Computed values

formula; space group; theory; incompressibility [GPa]; lab value
Bi2SnS4; C2/m, no. 12; r2SCAN+rVV10; 43; -
Nb3Al2C; P4132; r2SCAN meta-GGA; 199; -
Mg6TiNb2Pb3; C2/m, no. 12; DFT (PBEsol); 76; -
TlNi3S3; P63/m; r2SCAN meta-GGA; 38; -
Rh4As4SeS3; Cm, no. 8; DFT (PBEsol); 155; -
HoAl3; R-3m, no. 166; r2SCAN meta-GGA; 83; -
Fe2P (diiron phosphide); P-62m, no. 189; revPBE+D3; 228; bulk modulus 165 GPa (powder)
Ba6Ru3O12Cl2; P-3m1; r2SCAN meta-GGA; 60; -
NaMg3(HPO4)2(PO4); C2/c, no. 15; r2SCAN meta-GGA; 106; -
Ti5MoNi4; P4/mmm, no. 123; r2SCAN meta-GGA; 167; -
LuZnGaO4; C2/m, no. 12; r2SCAN meta-GGA; 167; -
CaIrSi; P4/nmm; r2SCAN meta-GGA; 81; -
Sc2Ni2Te; P-6m2; PET-OMat-S (machine-learned potential); 85; -
beta-gallium(II) sulfide; -; MS2, Reuss's bound, as under hydrostatic pressure; 2; bulk modulus 37 GPa
Ca2BiF2; I4/mmm, no. 139; r2SCAN meta-GGA; 55; -
wurtzite-stannite copper cadmium germanium sulfide; -; r2SCAN meta-GGA; 76; -